Compound & Symmetry & System & lab value & Functional & Remark & Result \\
\hline
h-LuMnO$_{3}$ & P6$_{3}$cm & - & a = 6.042, c = 11.37 Å (hexagonal, LuMnO3 type, 298 K, cooled from 1100 °C, X-ray diffraction) & AM05 & - & cell length a 5.972 Å; c 11.385 Å \\
AuCu3-type YPd$_{3}$ & - & - & a = 4.076 Å (ordered Cu3Au type) & HSE06+D3 & - & cell length a 4.019 Å \\
NiCuAl & Cmcm & - & - & r²SCAN & - & cell length a 3.066 Å; b lattice parameter 11.84 Å; c 3.860 Å; density 7.074 g/cm3; nearest-neighbor distance averaged over all atoms 2.467 Å; shortest Ni nearest-neighbour distance 2.467 Å \\
Zr3Hf2TiGe2P & Amm2 & Amm2 order with 67% unlike pairs & - & r²SCAN & - & cell length a 3.753 Å; b lattice parameter 12.47 Å; c 7.160 Å; density 8.472 g/cm3; nearest-neighbor distance averaged over all atoms 2.693 Å \\
NiNbP$_{2}$ & P6$_{3}$/mmc & point defect Ta$_\text{Nb}$, 1 out of 8 & - & r²SCAN & - & cell length a 3.374 Å; c 11.38 Å; mean dopant-site bond length (CN = 8) 2.611 Å; relative variation of the volume per atom -0.048 % \\
Nb$_{9}$Mo$_{7}$ & Pm$\bar{3}$m & point defect Hf$_\text{Mo}$ (site 2 of 3), 1 out of 14 & - & r²SCAN & - & cell length a 6.476 Å; mean dopant-site bond length (CN = 8) 2.866 Å; relative variation of the volume per atom 0.988 % \\
hexagonal Mn5Si3 & P63/mcm & - & a = 6.912, c = 4.81 Å (hexagonal) & r2SCAN+D3 & - & cell length a 6.926 Å; c 4.795 Å \\
beta-Li$_{3}$TaO$_{4}$ & - & - & a = 8.508, b = 8.516, c = 9.338 Å (diffraction, on the paper's own axes) & r²SCAN & - & cell length a 8.481 Å; b lattice parameter 8.486 Å; c 9.278 Å; density 5.938 g/cm3; nearest-neighbor distance averaged over all atoms 1.978 Å; cell angle beta (conventional cell) 117.1 degrees \\
SiP2O7 & Pa-3 & - & a = 7.48 Å (K6_1 type) & PBE0 & - & cell length a 7.670 Å \\
MnGa$_{4}$ & Im$\bar{3}$m & - & a = 5.596 Å (cubic PtHg4 type, 300 K, powder X-ray diffraction) & r²SCAN & not the ground state & cell length a 5.547 Å; density 6.496 g/cm3; nearest-neighbor distance averaged over all atoms 2.402 Å; shortest Ga nearest-neighbour distance 2.402 Å; longest Ga–X distance (X = first-shell neighbor) 2.402 Å \\
TiPd2 & I4/mmm & - & a = 3.24, c = 8.48 Å (MoSi2 type) & r²SCAN & - & cell length a 3.247 Å; c 8.668 Å; density 9.476 g/cm3; nearest-neighbor distance averaged over all atoms 2.670 Å \\
LiMoPO & Pmma & +2.4% biaxial strain parallel to (100) & - & r²SCAN & - & cell length a 5.788 Å; b lattice parameter 3.180 Å; c 6.435 Å; density 4.202 g/cm3; nearest-neighbor distance averaged over all atoms 2.079 Å; shortest P nearest-neighbour distance 2.523 Å \\
Cd$_{7}$Se$_{3}$Te$_{4}$ & R3m & point defect S$_\text{Te}$ (site 1 of 4), 1 out of 12 & - & r²SCAN & - & cell length a 4.487 Å; c 76.86 Å; mean dopant-site bond length (CN = 4) 2.574 Å; relative variation of the volume per atom -1.554 % \\
CaAg2S2 & P-3m1 & at 20 GPa & - & HSE06 & - & cell length a 3.955 Å; c 6.300 Å; density 6.224 g/cm3; nearest-neighbor distance averaged over all atoms 2.515 Å; shortest Ca nearest-neighbour distance 2.669 Å; longest Ca–X distance (X = first-shell neighbor) 2.669 Å \\
AuSe & C2/m & - & a = 8.363 Å (powder X-ray diffraction, on the paper's own axes) & LDA & - & cell length a 7.448 Å; b lattice parameter 3.713 Å; c 6.490 Å; beta 110.49 degrees \\
TaFeNiGa & I$\bar{4}$m2 & - & - & r²SCAN & - & cell length a 4.203 Å; c 5.941 Å; density 11.56 g/cm3; nearest-neighbor distance averaged over all atoms 2.573 Å; mean bond length at the Ga site for 8-fold coordination 2.573 Å \\
Li2AlIrO4 & P2/m & +2% biaxial strain in the (100) plane & - & r²SCAN & - & cell length a 4.990 Å; b lattice parameter 2.991 Å; c 5.269 Å; density 6.708 g/cm3; nearest-neighbor distance averaged over all atoms 2.005 Å; shortest O nearest-neighbour distance 1.892 Å \\
Y3GaN & Pm-3m & - & - & r²SCAN & - & cell length a 4.737 Å; density 5.475 g/cm3; nearest-neighbor distance averaged over all atoms 2.565 Å; mean bond length at the N site for 6-fold coordination 2.368 Å \\
Na$_{2}$CdSnS$_{4}$ & I$\bar{4}$ & - & - & r²SCAN & - & cell length a 6.446 Å; c 10.29 Å; density 3.149 g/cm3; nearest-neighbor distance averaged over all atoms 2.514 Å \\
ordered Y$_{2}$PTe$_{0.25}$Se$_{0.75}$ & Imm2 & under 2 GPa & - & r²SCAN & - & cell length a 3.998 Å; b lattice parameter 27.40 Å; c 6.922 Å; density 5.254 g/cm3; nearest-neighbor distance averaged over all atoms 2.810 Å; shortest P nearest-neighbour distance 2.739 Å \\
Bi4Si3O12 & I-43d & - & a = 10.3 Å (eulytite, neutron diffraction) & HSE06+D3 & - & cell length a 10.202 Å \\
MgZn2HgSe4 & C2 & - & - & HSE06 & - & cell length a 8.342 Å; b lattice parameter 11.65 Å; c 5.900 Å; density 5.497 g/cm3; nearest-neighbor distance averaged over all atoms 2.509 Å \\
PdSn2 & I41/acd & - & a = 6.491, c = 24.353 Å (diffraction) & rev-vdW-DF2 & - & cell length a 6.554 Å; c 24.701 Å \\
FeSi-type RuGe & - & point defect Ir$_\text{Ru}$, 1 out of 16 & - & r²SCAN & - & cell length a 4.860 Å; mean dopant-site bond length (CN = 13) 2.794 Å; relative variation of the volume per atom 0.354 % \\